K3AuSe13 (P2/c, Z = 2, diffraction) by measurement -> unit-cell volume 994.3 Å³
PrMn2Ge2 (ThCr2Si2 type, I4/mmm, 10 atoms per cell, powder, X-ray diffraction) by measurement -> unit-cell volume 184.8 Å³
LaF3 (trigonal tysonite (LaF3 type), P-3c1, 24 atoms per cell, single crystal, 293 K, single-crystal XRD) by measurement -> unit-cell volume 328.9 Å³
NH4IO4 (scheelite, I41/a, 40 atoms per cell) by measurement -> unit-cell volume 451.3 Å³
Pr8CoGa3 (Pr8CoGa3 type, P63mc, 24 atoms per cell) by measurement -> unit-cell volume 658.4 Å³
UO2 (fluorite, Fm-3m, Z = 4) by measurement -> unit-cell volume 163.4 Å³
Dy2Ni2In (Cmmm, 10 atoms per cell, polycrystal, 295 K, X-ray powder diffraction) by measurement -> unit-cell volume 202.3 Å³
YAlO3 ((1,0)-type, P63/mmc, 10 atoms per cell) by measurement -> unit-cell volume 123.4 Å³
SiSe2 (Ibam, 12 atoms per cell, diffraction) by measurement -> unit-cell volume 339 Å³
LiLuF4 (I41/a, Z = 4) by measurement -> unit-cell volume 277.6 Å³
P2WO7 (Pa-3, 40 atoms per cell, diffraction) by measurement -> unit-cell volume 502.5 Å³
K6Ti2S6O (P21/c, Z = 4, diffraction) by measurement -> unit-cell volume 1718 Å³
LiH6C3O6S (P-1, 34 atoms per cell, 295 K, diffraction) by measurement -> unit-cell volume 318.8 Å³
HfFe6Ge6 (P6/mmm, 13 atoms per cell, diffraction) by measurement -> unit-cell volume 175.3 Å³
CaTiO3 (perovskite (E2_1), Pm-3m, Z = 1, indexed as cubic perovskite type) by measurement -> unit-cell volume 55.31 Å³
EuCl2 (cubic high-temperature, Fm-3m, Z = 4) by measurement -> unit-cell volume 365.5 Å³
MgO (Fm-3m, 8 atoms per cell, 300 K, diffraction) by measurement -> unit-cell volume 74.76 Å³
Sr2Sn (Pnma, Z = 4, diffraction) by measurement -> unit-cell volume 455.4 Å³
Ca2Al8PbO15 (Pnma, Z = 4, 296 K, diffraction) by measurement -> unit-cell volume 1335 Å³
GeO2 (rutile type, P42/mnm, 6 atoms per cell) by measurement -> unit-cell volume 55.36 Å³
DyAl2 (MgCu2 type, Fd-3m, Z = 8, polycrystal, arc-melted, powder X-ray diffraction) by measurement -> unit-cell volume 482.8 Å³
Gd3Co3Ga (Cmcm, 28 atoms per cell) by measurement -> unit-cell volume 545.6 Å³
SmZn (CsCl type, Pm-3m, Z = 1, 298 K) by measurement -> unit-cell volume 47.71 Å³
Tl2MoCl6 (K2PtCl6 type, Fm-3m, Z = 4) by measurement -> unit-cell volume 952.8 Å³
Fe3Sn (Ni3Sn type (D0_19), P63/mmc, Z = 2, X-ray diffraction) by measurement -> unit-cell volume 112.5 Å³
C10H7F2N2O (P-1, 44 atoms per cell, 291 K, diffraction) by measurement -> unit-cell volume 418.4 Å³
KH2PO4 (I-42d, Z = 4, 288 to 298 K) by measurement -> unit-cell volume 386.9 Å³
LiCaAlF6 (P-31c, 18 atoms per cell, diffraction) by measurement -> unit-cell volume 209.3 Å³
RuSr2GdCu2O8 (P4/mmm, Z = 1, polycrystal, X-ray diffraction) by measurement -> unit-cell volume 169.8 Å³
C (hexagonal graphite, P63/mmc, 4 atoms per cell, 300 K, quoted earlier experiment) by measurement -> unit-cell volume 35.21 Å³
IrMnSb (C1_b half-Heusler, F-43m, 12 atoms per cell, 298 K) by measurement -> unit-cell volume 234.2 Å³
CaTiO3 (E2_1 (perovskite type), Pm-3m, Z = 1, listed as cubic, diffraction) by measurement -> unit-cell volume 55.31 Å³